zinc chromium titanium sulfide (ZnCrTiS4) (space group Imma), T = 600 K
functional: DFT (r2SCAN)
frequency below which heat is carried (50%): 51 cm-1
frequency below which heat is carried (90%): 138 cm-1

HfNi4Sn (space group F-43m)
functional: DFT (r2SCAN)
volume: 13 Å³ per atom

MgPb2S2Se (space group I4/mmm), under 8 GPa
functional: DFT (r2SCAN)
lowest optical phonon at the zone centre (negative if imaginary): 37.59 cm⁻¹

lambda-MnO2
functional: r2SCAN+U
formation energy: -1.8 eV per atom
measured: MnO2 (pyrolusite, P42/mnm): formation enthalpy -124.2 kcal/mol (298 K)

Rh-Pt-In compound RhPtIn4 (space group P4/mmm)
functional: DFT (r2SCAN)
absorption of a small sphere in water (400 to 700 nm): 26 μm²/μm³
absorption of a small sphere in water (700 to 1350 nm): 2.6 μm²/μm³

Cr-Rh-Sn compound Cr5Rh6Sn (space group Immm)
functional: DFT (r2SCAN)
largest spin moment within a sphere: 2.92 μB

HfZrTiNi3PdAs4 (space group Pm), holes
functional: HSE06 with spin–orbit coupling
highest power factor over relaxation time (300 K): 2.4 ×10¹⁰ W/(m K² s)
highest power factor over relaxation time (600 K): 4.6 ×10¹⁰ W/(m K² s)
highest power factor over relaxation time (900 K): 4.4 ×10¹⁰ W/(m K² s)

Mg(IO3)2 (space group P2_1)
functional: DFT (r2SCAN)
formation energy: -1.0 eV per atom

LiSrBO3 (space group P2_1/c)
functional: DFT (r2SCAN)
lattice constant a: 6.494 Å
lattice constant b: 6.690 Å
lattice constant c: 7.705 Å
cell angle β: 122.87 degrees
measured: a = 6.476, b = 6.684 Å (diffraction, on the paper's own axes)

Fe5Ni3 (space group R32)
functional: PET-OMat-S (machine-learned potential)
remark: without LO-TO splitting
highest zone-center phonon: 357 cm⁻¹

Bi3SeS3 (space group P2_1/m), n-type conduction
functional: r2SCAN with spin–orbit coupling
remark: The undoped crystal's own electrons and holes change the coefficient by 10 μV/K or more up to 10²¹ per cm³ at 300 K, up to 10²¹ at 600 K and up to 10²¹ at 900 K, and the second set's often at heavier doping and lower temperature too. Those values, of which some even have their sign reversed, hang on the overlap, and on giving electrons and holes the same relaxation time. r2SCAN can close a real gap. HSE06 gives these bands no gap
highest power factor over relaxation time (300 K): 0.14 ×10¹⁰ W/(m K² s)
highest power factor over relaxation time (600 K): 0.92 ×10¹⁰ W/(m K² s)
highest power factor over relaxation time (900 K): 3.1 ×10¹⁰ W/(m K² s)

Zr3RhIrAuZn3 (space group P-6)
functional: DFT (r2SCAN)
unscreened plasma energy of free electrons: 3.06 eV
least unscreened plasma energy over polarisations: 2.60 eV
lowest plasmon: 13.32 eV
sunlight absorbed by an opaque piece: 41 %
daylight through a 10 nm film: 18 %
width of hyperbolic range: 0.00 eV

NiPd6Sb (space group Fm-3m)
functional: DFT (r2SCAN)
bulk modulus: 171 GPa

calcium vanadium fluoride (CaVF7) (space group P2_1/m)
functional: DFT (r2SCAN)
volume: 12 Å³ per atom

La-In-Bi compound LaInBi2 (space group P4/mmm)
functional: r2SCAN+rVV10
quadrupole coupling size (In): 242 MHz
highest NQR line (In): 40.3 MHz
field gradient Vzz (Bi): 60.2 ×10²¹ V/m²
field gradient's asymmetry (Bi): 0.00
quadrupole coupling size (Bi): 614 MHz
highest NQR line (Bi): 102 MHz

copper zinc bromide (CuZnBr4) (space group I-4)
functional: r2SCAN+rVV10 shifted to the HSE06 gap
refractive index at 589 nm (across c): 2.47
refractive index at 589 nm (along c): 2.38

cesium gold fluoride (Cs2AuF) (space group Cmcm)
functional: DFT-PBEsol
lowest optical phonon at the zone centre (negative if imaginary): -51.74 cm⁻¹

I-42d ZnSnP2(110) on P-4m2 InGaP2(100) [zincblende (110)]
functional: r2SCAN+rVV10
remark: not checked against measurements
valence offset (film less substrate): 0.06 eV
conduction offset (film less substrate): -0.03 eV

Co-Ru-Ir compound CoRuIr3 (space group C2/m)
functional: r2SCAN with spin–orbit coupling
spin magnetisation: 0.41 T

yttrium nickel gold carbide (Y2NiAuC) (space group P4/mmm)
functional: DFT (r2SCAN)
remark: metallic, and in good metals electrons carry most of the heat
electronic thermal conductivity by Wiedemann Franz at 300 K: 32 W/(m K)
bulk over shear modulus: 2.25
longitudinal sound speed: 4.81 km/s
transverse sound speed: 2.54 km/s
mean sound speed: 2.84 km/s
Debye temperature: 321 K
minimum lattice thermal conductivity: 0.79 W/(m K)

KPbInBr6 (space group P-31c)
functional: r2SCAN+rVV10
electron density of states mass: 2.3 m_e
effective density of conduction states at 300 K: 8.7e+19 per cm³
distance to the next conduction band: 0.00 eV
hole mass: 6.8 m_e
hole density of states mass: 12 m_e
effective density of valence states at 300 K: 1.1e+21 per cm³

ZnS (space group P3m1), Zn vacancy, site 1b at 1/3 2/3 0.13, in the growth that favours it most
functional: r2SCAN with HSE06 band edges
formation energy with Fermi level in mid gap: 1.10 eV

AgCd2InS4 (space group Cm)
functional: hybrid DFT (HSE06)
computed least direct gap: 1.26 eV

chalcopyrite MgSnAs2 (space group I-42d)
functional: DFT (r2SCAN)
shear modulus (Hill average): 25.22 GPa
Young's modulus (Hill average): 65.44 GPa
elastic constant C11: 75.64 GPa
elastic constant C12: 42.19 GPa
elastic constant C13: 43.69 GPa
elastic constant C33: 73.97 GPa

Ti-Co-Al compound Ti2CoAl3 (space group R-3m), in the Ti2AgAl3 lattice
functional: DFT-PBEsol
lowest optical phonon at the zone centre (negative if imaginary): 86.41 cm⁻¹

amorphous BLaO3 on 4H-SiC
functional: dielectric-dependent PBE0
remark: a learned potential made the glass
computed insulator gap: 6.77 eV

Fr2NbSeBr5 (space group I4mm)
functional: DFT-PBEsol
lowest optical phonon at the zone centre (negative if imaginary): 34.70 cm⁻¹

hafnium tantalum phosphide (HfTaP2) (space group Imm2)
functional: DFT (r2SCAN)
remark: the magnetic order is undecided
largest atomic moment: 0.12 μB
magnetisation: 0.08 T
size of the spin polarisation at Fermi level: 39 %

platinum silicide (Pt4Si) (space group P4/nmm), (100) slab, 5.9 Å thick film
functional: BLYP
computed band gap: 0.0 eV

lutetium tantalum oxide (LuTaO4) (space group P2/c), under uniaxial strain of +0.8% in the [010] direction
functional: PET-MAD-S 1.6 (machine-learned potential)
lowest optical phonon at the zone centre (negative if imaginary): 94.96 cm⁻¹

Mg-Fe-Pt compound MgFePt2 (space group P4/mmm)
functional: DFT (r2SCAN)
permittivity at 633 nm (ε1): -0.63
permittivity at 633 nm (ε2): 37

barium iridium oxide (Ba4Ir2O9) (space group P-3m1), (01-12) slab
functional: DFT (r2SCAN)
surface energy: 0.5 J/m²